First-principles data

PET-OMAD-S (machine-learned potential) gives Sn2Si (space group I4_1/amd, no. 141) an average linear thermal expansion coefficient at 300 K of 15.66 ppm/K, a thermodynamic Grüneisen parameter γth at 300 K of 1.756, a heat capacity at constant pressure (300 K) of 73.77 J/(mol K) and an entropy at 298.15 K of 128.94 J/(mol K).
r²SCAN, harmonic, at constant volume predicts that Al2Ho (space group Fd-3m, no. 227) (element: Al) has a r²SCAN-calculated harmonic lattice heat capacity Cv at 298 K of 68.4 J/(mol K).
DFT-LDA gives Be2TeSe (space group P-4m2, no. 115) an average linear thermal expansion coefficient at 300 K of 7.070 ppm/K, a thermodynamic Grüneisen parameter γth at 300 K of 0.880, a heat capacity at constant pressure (300 K) of 80.48 J/(mol K) and an entropy at 298.15 K of 94.76 J/(mol K).
a learned potential, quasi-harmonic to first order, at constant pressure, on a structure that the potential relaxed and DFT didn't predicts that Ni16Mg6Si7 (space group Fm-3m, no. 225) has a molar heat capacity Cp at 300 K using a machine-learning force field of 658 J/(mol K).
GGA-PBEsol gives α-Sn an average linear thermal expansion coefficient at 300 K of 5.493 ppm/K, a thermodynamic Grüneisen parameter γth at 300 K of 0.601, a heat capacity at constant pressure (300 K) of 24.26 J/(mol K) and an entropy at 298.15 K of 44.03 J/(mol K). In experiments on Sn (Fd-3m), the linear thermal expansion coefficient is 5.4 10⁻⁶/K (α, diamond), the heat capacity is 25.9 J/(mol K) (grey, 298 K) and the standard entropy is 10.55 cal/(mol K) (α (grey tin)). In experiments on Sn (I41/amd), the Grüneisen parameter is 2.25 (298 K, from compiled expansion).
PBEsol, quasi-harmonic to first order, at constant pressure predicts that SnZr2C MAX phase (space group P6_3/mmc, no. 194) has a PBEsol specific heat at constant pressure at 300 K of 86.8 J/(mol K).
PET-OMAD-S (machine-learned potential) predicts that GaIn2P3 (space group I-4m2, no. 119) has a lowest optical phonon frequency at Γ (imaginary shown as negative) of 63.15 cm⁻¹, an average linear thermal expansion coefficient at 300 K of 4.121 ppm/K, a thermodynamic Grüneisen parameter γth at 300 K of 0.541, a heat capacity at constant pressure (300 K) of 135.00 J/(mol K) and an entropy at 298.15 K of 184.74 J/(mol K).
PET-OMAD-S (machine-learned potential) gives InAlN2 (space group R-3m) an entropy at 298.15 K of 69.80 J/(mol K).